Simulation summary

Q: What does PBEsol give for MgHg4Se4Te in I-4m2 (+1.2% biaxial strain in the (001) plane)?
A: The ΔE vs. the undeformed cell is 1.012 meV per atom and the mean in-plane stress σ_∥ (positive = tensile) is 0.457 GPa.

Q: What does r2SCAN+rVV10 give for GaSeI in Pca21?
A: The shortest Ga–Se bond length is 2.43 Å and the shortest Ga–I bond length is 2.50 Å.

Task: estimate the r2SCAN+U result for perovskite PrCrO3 (temp. 300 K).
Answer: phonon thermal conductivity (κ_ph) 7.7 W/mK, lattice thermal conductivity κ_l in the absence of isotopic disorder 7.7 W/mK, κ_L at 100 nm grain size 4.3 W/mK, lattice heat diffusivity 2.8 mm²/s, ρc_v 2.75 MJ/(m³ K) and anharmonic phonon linewidth as a percentage of phonon frequency (weighted by heat capacity) 1.8

Task: estimate the HSE06 result for intermetallic VTa2Nb2 in No. 12.
Answer: density of states within about 0.2 eV of the Fermi energy 0.948 states/eV per atom

Task: estimate the r2SCAN+rVV10 result for half-Heusler TaFeSb (+0.8% (111) biaxial strain).
Answer: computed minimum direct energy gap 1.710 eV

Q: What does HSE06 give for a Eu_Ti center in glassy Ti0.3333O0.6667 (remark: this method missed its lab check; a learned potential made the glass)?
A: The site-to-site standard deviation of the vertical transition level (0 → -1) relative to the valence band maximum is 0.23 eV and the site-to-site standard deviation of the vertical transition level (-2 → -1) relative to the valence band maximum is 0.52 eV.

Task: estimate the PBEsol result for BaGa4O7 (barium gallium oxide) in No. 31 (-1% (001) biaxial strain).
Answer: reciprocal of the direction-averaged inverse hole effective mass 2.495 m₀, ΔE vs. the undeformed cell 0.955 meV per atom and mean in-plane stress σ_∥ (positive = tensile) -0.834 GPa

In the lab, Fe4O3(AsO4)2 (P-1) shows an ordered moment of 3.34 μB (for Fe, neutron powder diffraction).
Task: estimate the HSE06 result for angelellite (Fe4O3(AsO4)2) in P-1.
Answer: magnitude of the largest Fe magnetic moment within atomic spheres 3.99 Bohr magnetons

Task: estimate the PBEsol result for Mn4Pt2CuAg in C222 (+2% biaxial strain in the (001) plane).
Answer: maximum distance from Ag to its first-shell neighbors 2.756 Å and out-of-plane strain ε_⊥ for the (001) orientation -1.032 %

In the lab, KOs2O6 (Fd-3m) shows a = 10.099 Å (β-pyrochlore).
Task: estimate the r2SCAN result for beta-pyrochlore KOs2O6.
Answer: unit-cell parameter a 10.088 Å

Task: estimate the r2SCAN result for intermetallic Sr2Au3ZnSn4 in No. 115.
Answer: D(E_F) 0.33 per eV per atom

Q: What does r2SCAN give for La6InSi2 (lanthanum indium silicide) in No. 71?
A: The logarithmic volume derivative of the magnetic moment is -2.09 and the bulk modulus (K) is 42.1 GPa.